DFT results

Q: What does r2SCAN give for LaMg2Cu9 (P63/mmc)?
A: The formation energy per atom is -0.15 eV per atom.

Task: estimate the r2SCAN result for Zn₂In₃Ga₄ (C2/m).
Answer: shear modulus 7.3 GPa, E-modulus 21.0 GPa, ν 0.43, mass density 6.75 g/cc, bulk modulus 50.4 GPa and universal anisotropy factor A_U 7.4

Q: What does PBEsol give for a thin film exposing the (001) face of Hf₂Zn₃ (about 8 Å thick)?
A: The calculated E_gap is 0.00 eV.

Q: What does r2SCAN+rVV10 give for BaCaMgP2 (Cmc21) (at 600 K)?
A: The upper cut-off frequency enclosing 50% of the integrated spectral thermal conductivity κ(ω) is 48 1/cm and the upper cut-off frequency enclosing 90% of the integrated spectral thermal conductivity κ(ω) is 201 1/cm.

Q: What does r2SCAN+rVV10 give for Hg₂CdTe₃ (Cmc2₁)?
A: The formation energy per atom is -0.27 eV per atom.

Task: estimate the r2SCAN+U result for YVO₃ (P6₃cm).
Answer: average Bader volume of Y 11.9 Å³, average Bader volume of V 9.3 Å³ and average Bader volume of O 13.9 Å³

Task: estimate the r2SCAN + SOC result for Na₃LuBr₆ (P3̄1c).
Answer: valence-band spin splitting Δ_v 0.00 meV, coefficient α of the SOC-induced valence-band spin splitting 0.00 eV Å, CB spin splitting 0.00 meV and linear spin-splitting coefficient of the conduction band 0.00 eV Å

Task: estimate the PBEsol result for NbW₂ (Fd3̄m).
Answer: electron mean free path λ (300 K) 1.587 nm

Q: What does r2SCAN give for Ca₃Au₂Ga₉ (Immm)?
A: The spectral width of the hyperbolic regime is 0.00 eV and the average imaginary part of the interband relative permittivity (800–2500 nm) is 46.

Task: estimate the HSE06+BSE result for a thin film exposing the (100) face of Rb₂AuCuTe₂ (about 8 Å thick (on the ordered crystal's own axes), with Cs for the outermost Rb).
Answer: ground-state direct-exciton binding energy 0.880 eV and E_opt (first bright exciton) 1.266 eV

Task: estimate the r2SCAN result for La₂Ni₂SbAs (P6̄m2) (remark: metallic, and in good metals electrons carry most of the heat).
Answer: bulk-to-shear modulus ratio 2.45, compressional wave velocity 4.45 km s⁻¹, speed of sound (transverse waves) 2.29 km s⁻¹, Debye sound velocity v_D 2.56 km s⁻¹, T_Debye 271 K and minimum phonon thermal conductivity 0.63 W m-1 K-1

Q: What does r2SCAN give for MgNbCuNi (F4̄3m) (on the lattice of MgNbIrNi)?
A: The density of electronic states g(E) within roughly 0.2 eV on either side of the Fermi level is 0.479 states/eV per atom, the mean magnitude of the group velocity on the Fermi surface is 2.838 10⁵ m/s, the maximum local spin moment is 0.000 Bohr magnetons, the directionally averaged bare plasma frequency is 2.544 eV and the direction-averaged ρλ is 24.32 10⁻¹⁶ Ω m².

Task: estimate the RPBE result for a CoNiAl₂(102) slab (P4/mmm).
Answer: RPBE molecular adsorption energy of N₂ -0.31 eV

Q: What does r2SCAN+U+rVV10 give for CsZnVCl₆ (C2)?
A: The V_zz(Cs) is -8.39 ×10²¹ V/m², the EFG asymmetry (Cs) is 0.05, the abs(C_Q) for Cs is 0.696 MHz, the frequency of the uppermost Cs NQR line is 0.149 MHz, the V_zz(Zn) is 1.08 ×10²¹ V/m² and the EFG asymmetry (Zn) is 0.13.

Task: estimate the r2SCAN result for FeIr2 (Cmcm).
Answer: shear modulus 143 GPa, E-modulus 366 GPa, ν 0.28, mass density 17.9 g/cc, bulk modulus 282 GPa and universal anisotropy factor A_U 0.55

Task: estimate the r2SCAN+rVV10 result for V2MnCo3 (P-3m1).
Answer: site magnetic moment (max.) 3.31 Bohr magnetons, magnetization 1.29 T, absolute DOS spin polarization at E_F 79 % and energy of the lowest non-ferromagnetic order relative to the ferromagnetic state 55 meV per magnetic atom

Task: estimate the r2SCAN result for Mn4GaAl (P-1).
Answer: net magnetization 0.00 μB per atom

Q: What does r2SCAN give for Li4GeO4 (Cmcm) (at 600 K)?
A: The lattice thermal conductivity is 5.0 W m-1 K-1, the lattice thermal conductivity κ_pure of isotopically pure material is 5.0 W m-1 K-1, the polycrystalline lattice thermal conductivity (100 nm grain size) is 4.1 W m-1 K-1, the lattice thermal diffusivity α_L is 1.3 mm²/s, the ρc_v is 3.94 MJ/(m³ K) and the mode-heat-capacity-weighted average anharmonic linewidth as a percentage of frequency is 5.1.

Q: What does Boltzmann equation in PET-MAD, on a structure that the potential relaxed and DFT didn't give for CaBeF4 (I41/a) (temperature: 300)?
A: The ratio of coherences' conductivity κ_C to total lattice thermal conductivity at 300 K (Boltzmann equation, machine-learned force field) is 8.89 %, the 4ph share of the total scattering rate of heat-carrying phonons at 300 K (phonon BTE with an ML potential) is 7.4 %, the phonon mean free path at which the normalized cumulative κ_L reaches 0.5 (BTE with an MLFF, T = 300 K) is 10.7 nm, the MLIP lattice thermal conductivity in the a direction at 300 K from the phonon BTE is 5.86 W m-1 K-1, the κ_lat along the b axis at 300 K from the phonon Boltzmann equation with a machine-learned potential is 5.86 W m-1 K-1 and the c-axis phonon thermal conductivity κ_ph at T = 300 K (Boltzmann transport equation, MLFF) is 3.72 W m-1 K-1.

Task: estimate the r2SCAN+rVV10 result for SnSbTe (P3̄m1).
Answer: mass density 6.66 g/cc, energy relative to competing phases 90 meV atom⁻¹, E_coh 3.02 eV per atom and electronic DOS g(E_F) 0.07 per eV per atom

Q: What does r2SCAN with HSE06 band edges give for antisite Sn on the Te sublattice in SnTe₃O₈ (Ia3̄) (remark: further charges may be stable)?
A: The unpaired-spin count for q = 0 is 0.00, the unpaired-spin count for q = -1 is 1 and the unpaired-spin count for q = -2 is 0.00.

Q: What does r2SCAN+D3 give for gamma-CuI (F-43m)?
A: The bulk modulus B is 47 GPa.
In experiments on it, the bulk modulus is 36.6 GPa (powder, high-pressure neutron diffraction).

Task: estimate the PBEsol result for MgPdTe (F4̄3m).
Answer: formation energy per atom -0.69 eV per atom

Task: estimate the r2SCAN+rVV10 result for Ca6Bi2P (P21/c).
Answer: net magnetization 0.11 μB per atom

Task: estimate the MACE-MPA-0 (machine-learned potential) result for Ni₄TiSi₃ (Cmm2).
Answer: bulk modulus B 146 GPa

Task: estimate the PBEsol result for ZrNiGe (P4/nmm).
Answer: unit-cell parameter a 3.807 Å, lattice parameter c 6.391 Å, mass density 7.977 g/cc, average nearest-neighbor distance 2.541 Å and average distance from Ni to its 12 nearest neighbors 2.648 Å

Task: estimate the r2SCAN result for Au4Ga3Sb3 (P3m1).
Answer: mass density 10.21 g/cc, energy relative to competing phases 84 meV atom⁻¹, E_coh 3.04 eV per atom and electronic DOS g(E_F) 0.35 per eV per atom

Task: estimate the r2SCAN result for Nb₁₄SnSb (Cmmm).
Answer: calculated electronic band gap E_g with SOC included 0.00 eV

Task: estimate the HSE06 result for FeAu₃ (I4/mmm).
Answer: volume per atom 16.8 Å³ per atom

Q: What does r2SCAN give for KVCl₆ (F4̄3m) (-1% uniaxial strain along [111])?
A: The strain energy per atom is 0.221 meV atom⁻¹ and the uniaxial stress σ (positive in tension) is -0.166 GPa.

Task: estimate the r2SCAN+U+rVV10 result for CsHg2TiI8 (P-1).
Answer: average Bader volume of Cs 41.6 Å³, average Bader volume of Hg 26.8 Å³, average Bader volume of Ti 11.7 Å³ and average Bader volume of I 48.1 Å³

Q: What does r2SCAN give for Pd5Cu6Zn (Immm)?
A: The N_4d(E_F) of Pd in states/(eV·Pd atom) is 0.22, the N_3d(E_F) of Cu in states/(eV·Cu atom) is 0.14 and the N_3d(E_F) of Zn in states/(eV·Zn atom) is 0.004.